Calculated properties

4H-GaSe, +1.2% uniaxial strain along [1-100]
functional: rev-vdW-DF2
computed band-gap energy: 0.6 eV
experiment: GaSe (P63mc): band gap 2.3 eV (film, 3 layers, 77 K, scanning tunnelling spectroscopy)

orthorhombic NaMn2Cl5 (Cmcm)
functional: r²SCAN+U+rVV10
average volume of sodium atoms by Bader partitioning: 10.1 Å³
average volume of manganese atoms by Bader partitioning: 13.3 Å³
average volume of chlorine atoms by Bader partitioning: 34.2 Å³

C4H3AgN2O (P21/c)
functional: r²SCAN+rVV10
stiffness coefficient c44: 20.8 GPa
stiffness coefficient c55: 31.3 GPa
stiffness coefficient c66: 11.3 GPa
stiffness coefficient c15: -18.8 GPa
stiffness coefficient c25: -4.9 GPa
stiffness coefficient c35: -39.6 GPa

orthorhombic Ti5PdZn6 (Immm)
functional: DFT-r2SCAN
shortest Pd–Zn distance: 2.69 Å
shortest Ti–Zn distance: 2.72 Å

tetragonal IrPtZn2 (P4/mmm)
functional: DFT-r2SCAN
real dielectric function ε1(633 nm): -5.5
ε″(633 nm): 19

P63/mmc C(0001) on Pmc21 InGaN2(010) [wurtzite (10-10)]
functional: r²SCAN+rVV10
shortest interfacial contact distance: 3.11 Å
interface dipole potential: -0.74 eV

trigonal SrRhO6I (P312)
functional: DFT-r2SCAN
ΔEf: -1.3 eV/atom

monoclinic CH7N3O4S (P21/c)
functional: r²SCAN+rVV10
shortest H–N distance: 1.01 Å
shortest H–O distance: 1.01 Å
shortest C–N distance: 1.33 Å
shortest O–S distance: 1.45 Å